DFT results

Ge3Si2 [R3m, #160], -2.4% (0001) biaxial strain, out-of-plane dimension fixed | LDA | calculated smallest direct gap 0.610 eV
BaMn2Sb2 [I4/mmm] | HSE06 | calculated least direct gap 1.16 eV [measured: band gap = 0.41 eV (tetragonal ThCr2Si2-type, four-probe electrical resistivity)]
MnFeO(PO4) [C2/c] | r²SCAN+U | largest atomic moment 4.18 μB | magnetisation 0.00 T | lead of parallel spins over the best other order -117 meV per magnetic atom
CsGeBrCl2 [Cm, #8] | HSE06 | calculated least direct gap 1.74 eV
C49 ZrSi2 | PBEsol | elastic Debye temperature 588.0 K [measured: Debye temperature = 678 K]
CrGeS3 [R-3, #148] | PBE | largest atomic moment 2.63 μB | magnetisation 0.00 T | lead of parallel spins over the best other order -27 meV per magnetic atom
AgSCN [C2/m] | r²SCAN, of the electrons alone | birefringence 0.470 | refractive index 1.970
RbTlBr3 [P-1, #2] | r²SCAN+rVV10 | energy above competing phases 89 meV/atom